Computed values

With r2SCAN, we obtain for La4Mg3Al in #166 a stiffness coefficient c11 of 78.6 GPa, a stiffness coefficient c12 of 20.5 GPa, a stiffness coefficient c13 of 12.2 GPa, a stiffness coefficient c33 of 85.3 GPa, a stiffness coefficient c44 of 19.6 GPa and a stiffness coefficient c14 of -12.7 GPa.

With MACE-MPA-0 (machine-learned potential), we obtain for BaCu3O4 in #223 a mean atomic volume of 13.0 A^3/atom. When BaCu3O4 (Cmmm) is measured, the volume is 14.80 Å³/atom (diffraction).

With rev-vdW-DF2, we obtain for Sc3Pd2Al4 in #174 a mean atomic volume of 17.9 A^3/atom.

With r²SCAN+rVV10, we obtain for Cs2PtTe2S in C2/m a density of 5.51 g/cm^3, an E_hull (compound itself excluded from the hull) of 63 meV/atom and a cohesive energy of the solid of 3.51 eV/atom.

With PBEsol, we obtain for TiSi3C4 in #160 (4 GPa) a wavenumber of the lowest-lying optical phonon at the Brillouin zone centre (negative if imaginary) of 103.5 1/cm, a lattice thermal conductivity (κ_xx + κ_yy + κ_zz)/3 at room temperature of 129.9 W/(m K), a 300 K lattice thermal conductivity (LTC) transverse to the c axis of 174.8 W/(m K) and a directionally averaged lattice thermal conductivity at room temperature without isotope scattering of 148.6 W/(m K).

With HSE06, we obtain for PuTiI4 in #12 a largest absolute integrated magnetization in any Pu atomic sphere of 5.60 μB and a largest absolute integrated magnetization in any Ti atomic sphere of 1.74 μB.

Calculations on a germanium-on-phosphorus substitution (Ge_P) in GeAs2-type SiP2 (Wyck. 4h, x/a = 0.11, y/b = 0.61, z/c = 0.5) with HSE06 yield a trap level E_t − E_v (0/+1) of 0.22 eV, a trap depth E_c − E_t (0/+1) of 1.66 eV, a trap level E_t − E_v (−1/0) of 0.90 eV and a trap depth E_c − E_t (−1/0) of 0.98 eV.

With r2SCAN, we obtain for Y4Ni3Ir in #25 a formation energy from the elements of -0.51 eV/atom.

With LDA, we obtain for ScZrBi in P4/nmm a density of states within about 0.2 eV of the Fermi energy of 0.970 states/eV per atom.

With r2SCAN, we obtain for RbY3F10 in #225 a ΔE_hull of 0.0 meV/atom, a cohesive energy of the solid of 5.87 eV/atom and a density of 4.63 g/cm^3.

With r²SCAN+U, we obtain for MnCrTi3(PO4)6 in #1 an electric field gradient V_zz at Mn of -4.39 ×10²¹ V/m², an electric field gradient asymmetry η at the manganese nucleus of 0.07, an absolute value of the nuclear quadrupole coupling constant of manganese of 35.1 MHz, a highest-frequency Mn NQR line of 10.5 MHz, an electric field gradient V_zz at Cr of -6.81 ×10²¹ V/m² and an electric field gradient asymmetry η at the chromium nucleus of 0.73.

With HSE06, we obtain for MgSeO4 in #82 a mean atomic volume of 19.2 A^3/atom.

With r²SCAN+rVV10, we obtain for RbLaMgCl6 in #163 a formation energy from the elements of -2.48 eV/atom.

With HSE06, we obtain for Tl3Pu3SnS8 in #166 a theoretical direct band gap of 0.43 eV.

With HSE06, we obtain for Li4FeH6 in #167 a theoretical bandgap of 3.87 eV.

Calculations on Ga2TeS in #186 with r²SCAN+rVV10 yield a formation energy from the elements of -0.51 eV/atom.

Calculations on Sn5C4Si in #8 with SevenNet-0 (machine-learned potential) yield a G_Hill of 14.43 GPa, a Hill Young's modulus E_H of 39.19 GPa, a polycrystalline Poisson's ratio ν (Hill average) of 0.358, a speed of sound (longitudinal, polycrystalline) of 3.311 km s⁻¹, a v_t (polycrystal) of 1.558 km s⁻¹ and an elastic Debye temperature θ_D of 196.7 K.

Calculations on Ba3CaU2S9 in #164 with r²SCAN+rVV10 yield a formation energy from the elements of -2.05 eV/atom.

With r2SCAN, we obtain for ScTi4N6 in Cmcm a modulus of rigidity (G) of 158 GPa, a Young's modulus (Y) of 389 GPa, a ν of 0.24, a density of 4.80 g/cm^3, a bulk modulus of 242 GPa and an elastic anisotropy (universal index) of 0.23.

With HSE06, we obtain for Cu2TaF8 in P-3m1 a theoretical band gap in one spin channel of 3.90 eV.

Calculations on CsCoInF6 in #74 with r²SCAN+U shifted to the HSE06 gap yield a long-wavelength refractive index of 1.49, a high-frequency dielectric constant ε_∞ of 2.21, an index of refraction n for 589 nm light of 1.50, a birefringence Δn at long wavelengths of 0.017, a birefringence (λ = 589 nm) of 0.018 and a V_d of 62.

With PBEsol, we obtain for Zn2SeTe in #25 a wavenumber of the lowest-lying optical phonon at the Brillouin zone centre (negative if imaginary) of 39.13 1/cm, a lattice thermal conductivity (κ_xx + κ_yy + κ_zz)/3 at room temperature of 9.622 W/(m K) and a directionally averaged lattice thermal conductivity at room temperature without isotope scattering of 9.934 W/(m K).

Calculations on a sheet of Hf3SnS8 in #10 (number of layers: 2) with r²SCAN+D3(BJ) yield an energy of cleavage of 0.34 J/m^2.

With r²SCAN+rVV10, we obtain for MoAgAsS(01-13) in #156 (remark: may be polar) a surface energy of 1.22 J/m^2.

Calculations on Li on Hg's site in HgZnTe2 in P-4m2 (in the growth that favours it most) with r²SCAN+rVV10 with HSE06 band edges yield a defect formation energy at the valence band maximum (q = +1) of 1.14 eV, a defect formation energy at the valence band maximum (q = 0) of 0.52 eV and a defect formation energy at the valence band maximum (q = -1) of 0.54 eV.

With r²SCAN+U, we obtain for Na3Fe(CO3)(PO4) in P21/m an electric field gradient V_zz at Fe of 16.7 ×10²¹ V/m², an electric field gradient asymmetry η at the iron nucleus of 0.33, an electric field gradient V_zz at C of 3.06 ×10²¹ V/m², an electric field gradient asymmetry η at the carbon nucleus of 0.05, an electric field gradient V_zz at P of -0.74 ×10²¹ V/m² and an electric field gradient asymmetry η at the phosphorus nucleus of 0.72.

With HSE06, we obtain for Na2ZnO2 in #14 a theoretical direct band gap of 3.12 eV.

Calculations on germanium on the zinc site (Ge_Zn) in Cu2ZnGeTe4 in #82 with r²SCAN+rVV10 with HSE06 band edges (remark: further charges may be stable) yield a trap level E_t − E_v (+1/+2) of 0.25 eV, a trap depth E_c − E_t (+1/+2) of 0.29 eV, a trap level E_t − E_v (0/+1) of 0.53 eV and a trap depth E_c − E_t (0/+1) of 0.02 eV.

Calculations on PbBPO5 in #152 (6 GPa) with r2SCAN yield a mean atomic volume of 11.3 A^3/atom. As measured, PbBPO5 (P3121) at ambient pressure has a volume of 11.55 Å³/atom (diffraction).

With r²SCAN with HSE06 band edges, we obtain for a missing zinc atom (v_Zn) in Mg2ZnO3 in #164 a spectral width of the emission at room temperature (e⁻ capture, initial q = -1) of 0.66 eV.

Calculations on Ba3O2(O2) in #12 with r2SCAN yield a theoretical direct band gap of 2.62 eV.

Calculations on a Sm dopant on an Ag site in Ag₂Ta₄O₁₁ in R3̄c, No. 167 (assuming phase equilibrium with the bulk decomposition products) with r²SCAN with HSE06 band edges (remark: further charges may be stable) yield an E_form (E_F at midgap) of 1.25 eV.